Sr3Hf3O6(BO3)2 in P-62m | r²SCAN | εs: 18.9
SnSi3O8 in C2 | PBEsol | εs: 4.8
GaAl2B2N5 in R3m, uniaxially strained by -2.4% along [0001] | PBE | εs: 11.3
potassium metatitanate (K2TiO3) in Pna21 | r²SCAN+rVV10 | εs: 6.5
CsNbB2O6 in Pmn21 | r²SCAN | εs: 9.6
calcite-type scandium borate | r²SCAN+rVV10 | εs: 12.9
wurtzite gallium phosphide in P63mc, +1.5% [1-100] uniaxial strain, lateral dimensions fixed | PBEsol (remark: doubtful) | εs: 12.5; vs lab value: unstrained GaP (F-43m): static permittivity 11.11
LaZrTaO6 in P321 | r²SCAN | εs: 24.7
K2Zr3OF12 in R-3m | r²SCAN | εs: 9.8
corundum-type indium oxide, strained +1.5% in shear between [1-100] and [0001] | r²SCAN+D3(BJ) | εs: 11.9
Bi2SnSe4 in C2/m | r²SCAN+rVV10 | εs: 134.6
Rb3Au3Sb2 in R-3m | r²SCAN+rVV10 | εs: 13.5
MgZnSe2 in P3m1 | PBEsol | εs: 8.8
Ca6AsP2I3 in C2/m | PBEsol | εs: 12.5
Cu2AuNbSe4 in P-42m | r²SCAN | εs: 7.7
KScTe2 in R-3m | r²SCAN | εs: 14.1